ordered Cd0.2Zn0.8Te0.8S0.2 (No. 44), S-site F by hybrid DFT (HSE06) → (+/−) defect level above the top of the valence band 1.32 eV, (+/−) defect level below the bottom of the conduction band 0.70 eV
V2PdC (No. 194) by DFT (r2SCAN) → occupation n_3d per V atom 3.8, centre of gravity of the occupied V 3d states with respect to the Fermi energy -2.62 eV, occupation n_4d per Pd atom 9.2, centre of gravity of the occupied Pd 4d states with respect to the Fermi energy -3.42 eV, occupation n_2p per C atom 3.3, centre of gravity of the occupied C 2p states with respect to the Fermi energy -4.72 eV
C12H12N4S2 (No. 14) by hybrid DFT (HSE06) → theoretical bandgap 3.80 eV
SrRhH5 (No. 57) by DFT (r2SCAN) → formation energy relative to the convex hull 0.0 meV atom⁻¹, cohesive energy Ec 3.23 eV atom⁻¹, volumetric mass density 4.60 g/cm3
Mg2YCu2Ge2 (R-3m), (11-20) surface, 6.3 Å film by DFT (LDA) (remark: doubtful: the cells may differ in a second way, such as a distortion that only some of them made, so their differences needn't come from the stated change) → WF 4.40 eV
Ta2Zn3Al (P63/mmc) by DFT (r2SCAN) → mean Ta Bader volume 17.5 Å^3, mean Zn Bader volume 14.5 Å^3, mean Al Bader volume 9.7 Å^3
strontium niobium oxynitride (No. 108) by r²SCAN shifted to the HSE06 gap → ordinary index no at 589 nm (E ⊥ c) 2.26, refractive index along the c axis at 589 nm 2.57
Sr3Fe2VO9 (No. 164) by r²SCAN+U → d ln μ/d ln V of the magnetic moment μ 0.12, bulk modulus 155 GPa
BaCaSbBr (No. 166) by LAK (remark: doubtful) → harmonic mean of the directional hole effective masses 2.299 mₑ
HfS2Br2 (No. 2) by r²SCAN+rVV10 → electric field gradient Vzz at Hf -3.34 ×10²¹ V/m², hafnium electric field gradient (EFG) asymmetry parameter 0.30, magnitude of e²qQ/h at the Hf site 272 MHz, highest pure quadrupole resonance frequency of hafnium 57.7 MHz
Pb2TiNbO6 (No. 123), (001) plane strained biaxially by +1% by CHGNet 0.3.0 (machine-learned potential) (remark: without LO-TO splitting) → highest optical phonon frequency at Γ 511 cm^-1
Mg2La2Sb2N (I4/mmm) by DFT (r2SCAN) → density of states within about 0.2 eV of the Fermi energy 0.331 states/eV per atom
SrZn2As2 (No. 164) by DFT (r2SCAN) → volumetric mass density 5.451 g/cm3, average nearest-neighbour interatomic distance 2.660 angstrom, a-axis lattice constant 4.218 angstrom, lattice parameter c 7.280 angstrom, average As-site bond length (4 nearest neighbors) 2.553 angstrom; vs measured: a = 4.223, c = 7.268 Å (powder X-ray diffraction)
Na3Li(SO4)2·6H2O (No. 161) by vdW-DF2 → formation energy from the elements -1.38 eV atom⁻¹
CuAgAl2 (No. 123) by DFT (r2SCAN) → electric field gradient Vzz at Cu 0.47 ×10²¹ V/m², copper electric field gradient (EFG) asymmetry parameter 0.00, magnitude of e²qQ/h at the Cu site 2.48 MHz, highest pure quadrupole resonance frequency of copper 1.24 MHz, electric field gradient Vzz at Ag 1.08 ×10²¹ V/m², silver electric field gradient (EFG) asymmetry parameter 0.00
Ca3Pd8Au (No. 160) by DFT (r2SCAN) → interband ε2 at 3 eV 10, interband ε2 at 5 eV 5.2
full-Heusler Co2FeGa by PET-OMat (a learned potential that was trained on PBE), at its own relaxed structure and not DFT's → formation energy from the elements -0.22 eV atom⁻¹; vs measured: formation enthalpy -103.2 kJ/mol (powder, 298 K, high-temperature direct synthesis calorimetry)
sodium orthoantimonate (No. 13), T = 300 K by DFT (r2SCAN) → frequency at which the normalised accumulated lattice thermal conductivity reaches 50% 61 cm^-1, frequency at which the normalised accumulated lattice thermal conductivity reaches 90% 326 cm^-1
Pt4Cu5Al (No. 2) by DFT (r2SCAN) → interband ε2 at 0.5 eV 52, interband ε2 at 0.75 eV 29, interband ε2 at 1 eV 24, interband ε2 at 1.25 eV 22, interband ε2 at 1.5 eV 22, interband ε2 at 2 eV 20
zirconium tetrafluoride (No. 14), interstitial Cu atom by r²SCAN with HSE06 band edges (remark: further charges may be stable) → (3+/2+) defect level above the top of the valence band 0.78 eV, (3+/2+) defect level below the bottom of the conduction band 7.06 eV, (2+/+) defect level above the top of the valence band 4.22 eV, (2+/+) defect level below the bottom of the conduction band 3.62 eV, (+/0) defect level above the top of the valence band 6.47 eV, donor ionization energy (+/0) 1.37 eV
NiAg40Au15 (P1) by DFT (r2SCAN) → modulus of elasticity in shear 29 GPa, elastic modulus 82 GPa
C8H16Au2N8Zn (No. 12) by hybrid DFT (HSE06) → theoretical bandgap 2.71 eV
LaAuSn (P63/mmc) by DFT (r2SCAN) → free-carrier plasma frequency 1.65 eV, square root of the mean-square Fermi velocity 3.67 ×10⁵ m/s, ρ0 × λ 87.5 ×10⁻¹⁶ Ω m², minimum unscreened plasma frequency 0.86 eV, largest principal value of ωp 1.93 eV, figure of merit ρλ along the optimal transport axis 67.0 ×10⁻¹⁶ Ω m²
Hf2WTiO8 (Imm2) by MS1 → density of states within about 0.4 eV of the Fermi energy 0.228 states/eV per atom, spin polarization P close to the Fermi level 92.82 %, largest local spin magnetic moment μ_spin 1.193 μB